| Formula | Symmetry | System | Theory | Remark | Result | measured |
|---|---|---|---|---|---|---|
| ScMgCo4B4 | P4/mmm | - | r2SCAN | - | bare plasma frequency ωpl 3.54 eV; rms Fermi velocity ⟨v_F²⟩^(1/2) 3.14 ×10⁵ m/s; product of resistivity and mean free path 13.7 ×10⁻¹⁶ Ω m²; ωp,min 3.48 eV; largest intraband plasma frequency 3.65 eV; ρ × λ (best axis) 13.2 ×10⁻¹⁶ Ω m² | - |
| YAgW₂O₈ | C2/m, No. 12 | - | r2SCAN | - | E(VB) − E(VB−1) 0.07 eV | - |
| Cd₃Mn₅Cl₁₆ | Cm, No. 8 | - | r²SCAN+U | - | cell volume per atom 24 Å3/atom | - |
| Cu₂MgO₄ | P2/c, No. 13 | - | r2SCAN | - | cell volume per atom 11 Å3/atom | - |
| SrCo₂(PO₄)₂ | P1̄, No. 2 | for T = 300 K | r²SCAN+U | - | phonon frequency below which 50% of the heat is carried 44 1/cm; phonon frequency below which 90% of the heat is carried 107 1/cm | - |
| V₅GaC₂ | Immm, No. 71 | (011) slab | r2SCAN | - | vacuum work function 3.9 eV | - |
| Sr₂CdZnO₂S₂ | P3m1, No. 156 | - | PBEsol | - | formation energy from the elements -1.8 eV/atom | - |
| KLi2PSe4 | I-42m | - | r²SCAN+rVV10 | - | E(VB) − E(VB−1) 0.05 eV | - |
| Cs2C2O4 | P21/c | F on O's site, site 4e at 0.5 0.15 0.77 | r²SCAN with HSE06 band edges | further charges may be stable | unpaired-electron count n_unp at a net charge of +1 0.00; unpaired-electron count n_unp at a net charge of 0 1; unpaired-electron count n_unp at a net charge of -1 0.00 | - |
| titanium trialuminide on gallium nitride (0001) | - | - | r²SCAN with HSE06 band edges | this method failed its lab check | electron barrier height 0.19 eV; hole barrier height 2.97 eV | - |
| TaPd₂ | Cmcm, No. 63 | - | r2SCAN | doubtful | cell volume per atom 16 Å3/atom | TaPd2 (Immm): volume = 15.36 Å³/atom (diffraction) |
| YCoPdSi₂ | I4̄m2, No. 119 | - | r2SCAN | - | Si 3p electron count per atom (filled states) 3.0; band center ε_3p − EF of occupied Si states -3.68 eV | - |